First-principles data

With r2SCAN, we obtain for Pd₅Se₄ (P2₁/c, monoclinic) a filled d-band upper edge position of -1.46 eV.

With r2SCAN+rVV10, we obtain for the (001) face of Ba₃Sc₂O₆ (I4/mmm, tetragonal) an E_vac − E_CBM (semilocal DFT) of 1.75 eV and a VBM depth below vacuum (semi-local functional) of 4.11 eV.

With PBEsol, we obtain for the (110) face of Ta₅W₃ (P4/mmm, tetragonal) (slab thickness = 6.8 Å) (remark: doubtful) a density of states within about 0.2 eV of the Fermi energy of 0.857 states/eV per atom.

With r2SCAN+rVV10 with HSE06 band edges, we obtain for a Ge interstitial in K₂GeAs₂ (Ibam, orthorhombic) a double donor level (+2/+1) above E_v of 0.33 eV, a double donor level (+2/+1) below E_c of 1.24 eV, a donor level (+1/0) above E_v of 0.66 eV, a donor level (+1/0) below E_c of 0.91 eV, an acceptor level (0/-1) above E_v of 1.08 eV and an acceptor level (0/-1) below E_c of 0.50 eV.

Calculations on AcCrMoO₆ (P312, trigonal) with r2SCAN+U shifted to the HSE06 gap yield an optical absorption edge at 1 μm⁻¹ (direct transitions only) of 2.94 eV, a theoretical offset of the absorption onset above the band gap of 0.37 eV, an optical absorption edge at 10 μm⁻¹ (direct transitions only) of 3.17 eV, a direct absorption coefficient at 589 nm of 0.00 per μm and a η_max of an ideal 0.5 μm thick solar cell (direct transitions only) of 4.7 %.

Calculations on a Sb substitutional on Sn in In₄Sn₃O₁₂ (P1, triclinic) (at (0.4, 0.69, 0.86), Wyckoff 1a) with HSE06 (remark: further charges may be stable) yield a donor level (+1/0) above E_v of 2.75 eV and a donor level (+1/0) below E_c of 0.00 eV.

With r2SCAN+rVV10, we obtain for glassy Si₀.₄₇Y₀.₃₁Al₀.₂₂O₁.₇₃ (remark: a learned potential made the glass; this method failed its lab check; its conductivities tend to be low) an AF thermal conductivity at 100 K of 0.417 W m⁻¹ K⁻¹, an AF thermal conductivity at 150 K of 0.575 W m⁻¹ K⁻¹, an AF thermal conductivity at 200 K of 0.685 W m⁻¹ K⁻¹, an AF thermal conductivity at 250 K of 0.763 W m⁻¹ K⁻¹, an AF thermal conductivity at 400 K of 0.896 W m⁻¹ K⁻¹ and an AF thermal conductivity at 500 K of 0.942 W m⁻¹ K⁻¹.

With r2SCAN+rVV10, we obtain for Ba3Ge2Sb2 (Immm) a mean atoms-in-molecules (AIM) charge on Ba of 1.24 e, a mean atoms-in-molecules (AIM) charge on Ge of -0.65 e and a mean atoms-in-molecules (AIM) charge on Sb of -1.21 e.

Calculations on L12 VPt₃ (+3% strain applied along the [001] axis) with HISS yield a volume of 15.0 A^3/atom. When unstrained VPt3 (Pm-3m) is measured, the volume is 14.49 Å³/atom (diffraction).

Calculations on yttrium scandate (001) covered by copper(I) bromide (110) with r2SCAN+rVV10 yield a separation work of 1.23 J m-2, a shortest interatomic distance across the interface of 1.87 Å and an interface dipole of 0.772 eV.

With r2SCAN, we obtain for Hf₄SnSiC₂ (P-6m2, hexagonal) a real dielectric function ε_1(633 nm) of 1.6 and an ε″(633 nm) of 16.

With r2SCAN+rVV10, we obtain for KGaPu₂Cl₈ (P2/m, monoclinic) an electron density-of-states effective mass of 7.5 m_e, a CB effective density of states at room temperature of 5.2e+20 per cm³, a spacing of the two lowest conduction bands in the spin channel of the CBM of 0.00 eV, an opposite-spin CB edge relative to the overall CB minimum of 1.62 eV, a hole effective mass of 8.6 m_e and a hole DOS mass m_dh of 4.8 m_e.

With r2SCAN+rVV10, we obtain for glassy Ti₀.₈₈Al₀.₁₂O₁.₉₄ (remark: a learned potential made the glass; this method failed its lab check; its conductivities tend to be low) an AF thermal conductivity at 600 K of 1.48 W m⁻¹ K⁻¹.

With PBEsol, we obtain for NaLaSn₂O₆ (R3, rhombohedral) a volume of 12.8 A^3/atom.

Calculations on Cr3O4 (I41/amd) (at 300 K) with r2SCAN+U yield a cutoff frequency for 50% of the phonon heat transport in 100 nm grains of 134 cm⁻¹ and a cutoff frequency for 90% of the phonon heat transport in 100 nm grains of 271 cm⁻¹.

With r2SCAN+rVV10 with HSE06 band edges, we obtain for N on O's site in Zn(NH3)CO3 (Pna21) (site 4a at 0.01 0.11 0.72) an acceptor level (0/-1) above E_v of 2.91 eV and an acceptor level (0/-1) below E_c of 2.89 eV.

With r2SCAN, we obtain for ScCrN2 (R-3m) (at 300 K) a median heat-carrier MFP of 95 nm, a median speed of heat-carrying phonons of 5.2 km/s and a median relaxation time τ of the heat carriers of 16 ps.

With r2SCAN+rVV10, we obtain for Sr₃Ag₈TiNb₃O₁₃ (P-1, triclinic) (wavelength: 633, thickness: 10) a CIE a* of 18, a CIELAB b* of 27, a metric chroma (C*) of 32, a flat-surface solar absorptance of 53 %, a light transmittance τ_v of a layer of thickness 10 nm under daylight illumination of 56 % and a spectral bandwidth of optical hyperbolicity of 1.72 eV.

With r2SCAN, we obtain for ScPdAg₂ (F-43m, cubic) an interband part of Im ε(ω) at a photon energy of 0.5 eV of 96, an interband part of Im ε(ω) at a photon energy of 0.75 eV of 26, an interband part of Im ε(ω) at a photon energy of 1 eV of 8.1, an interband part of Im ε(ω) at a photon energy of 1.25 eV of 3.7, an interband part of Im ε(ω) at a photon energy of 1.5 eV of 2.1 and an interband part of Im ε(ω) at a photon energy of 2 eV of 2.3.

Calculations on Dy₂CuB₈O₁₆ (P2₁/c, monoclinic) with r2SCAN yield an electron density-of-states effective mass of 21 m_e, a CB effective density of states at room temperature of 2.5e+21 per cm³, a spacing of the two lowest conduction bands in the spin channel of the CBM of 0.00 eV, an opposite-spin CB edge relative to the overall CB minimum of 3.01 eV, a hole effective mass of 10 m_e and a hole DOS mass m_dh of 5.2 m_e.

Calculations on LiSrPO₄ (P6₁, hexagonal) with r2SCAN yield a peak electromechanical coupling k² of the shear thickness mode of 0.3 %, a largest thin-film piezoelectric coefficient e_31,f of 0.20 C m⁻² and a largest piezoelectric energy harvesting (PEH) figure of merit of 0.58 GPa.

Calculations on In3GaP3Sb (Pmm2) with MS0 (remark: doubtful: it includes the strain energy of another functional's geometry) yield a ΔH_f of -0.19 eV per atom.

With r2SCAN+rVV10, we obtain for CaBi₂O₄ (I4/mmm, tetragonal) an interlayer slip barrier per unit area of 10.52 meV Å⁻².

With r2SCAN, we obtain for Ca₂Zn (I4/mmm, tetragonal) a ΔH_f of -0.17 eV per atom.